At the GGA-PBE level, wurtzite BeO (space group P63mc) shows a theoretical band gap of 7.3 eV. In the lab, BeO (P63mc) shows a band gap of 10.6 eV (wurtzite).

According to r²SCAN, MoCo2Be20 (space group Fd-3m) has a theoretical band gap of 0.0 eV.

According to GW (G₀W₀@PBE), InBN2 (space group P-4m2) (+1% biaxial strain in the (110) plane) has a theoretical band gap of 1.4 eV.

At the PBE0@PBE level, rock-salt strontium monosulfide shows a theoretical band gap of 4.2 eV. Experiment gives SrS (Fm-3m) a band gap of 4.32 eV (an indirect gap, at an unstated temperature).

At the r²SCAN+rVV10 level, orthorhombic mercury(II) sulfide (HgS) (space group Pnma, no. 62) shows a theoretical band gap of 1.7 eV. Measurements on HgS (α (cinnabar, hexagonal), P3121) find a band gap of 2.0 eV.

According to PBE+D3(BJ), B2 MgAg (+4.5% biaxial strain in the (001) plane, other dimensions held) has a theoretical band gap of 0.0 eV. Experiment gives unstrained MgAg (Pm-3m) a band gap of 0 eV (metallic, no gap).

According to GW (G₀W₀@PBE), cubic distrontium silicide (space group Fm-3m, no. 225) (remark: doubtful: the step to a band edge, which was taken from another method's bands, may not hold here) has a theoretical band gap of 0.8 eV.

At the GGA-PBE level, tetragonal Co1 N2 Sr2 (space group I4/mmm, no. 139) shows a theoretical band gap of 0.0 eV.